First-principles data

formula	symmetry	case	method	remark	result	experiment
Rb2SrSnS4	I-42m, no. 121	-	GGA-PBEsol	-	lowest optical phonon at the zone centre (negative if imaginary) 57.79 cm⁻¹; mean electronic relative permittivity 4.584; long-wavelength refractive index (mean over directions) 2.141; birefringence (extraordinary less ordinary index) 0.085	-
amorphous Si86Mg14 oxynitride with 25% N	-	-	r2SCAN+rVV10	a learned potential made the glass	harmonic heat capacity (500 K) 0.979 J/(g K); harmonic heat capacity (600 K) 1.04 J/(g K)	-
4H-SiC	P63mc	interstitial C next to interstitial F	HSE	the host may rearrange around C_i–F_i(+1)	binding energy (positive if they attract) (C_i(+2) + F_i(-1) → C_i–F_i(+1)) 2.30 eV	-
BiScTeO6	P-31c	(0001) surface, ending in half a plane of Bi over 3 O, from the bulk band edges	HSE	-	surface ionization energy 6.07 eV	-
YBiMg2O6	R3, no. 146	electrons	HSE06 + SOC	-	Seebeck coefficient at 600 K (doping 1e+18 per cm³) -510 μV/K; Seebeck coefficient at 600 K (doping 1e+19 per cm³) -315 μV/K; Seebeck coefficient at 600 K (doping 1e+20 per cm³) -139 μV/K; Seebeck coefficient at 600 K (doping 1e+21 per cm³) -35 μV/K	-
Mg2MnN2	Ibam	-	r2SCAN+rVV10	-	calculated band gap 0.66 eV	-
Co4GeC13O13	P-1	-	r2SCAN+rVV10	-	volume 15.0 Å³ per atom	volume 16.55 Å³/atom (diffraction)
C14H13N5O5	P-1, no. 2	-	r2SCAN+rVV10	-	hole mass (at 15° from the normal to the ab plane) 1.1 m_e; hole mass (at 8° from the normal to the ac plane) 12 m_e; hole mass (at 14° from a) 32 m_e	-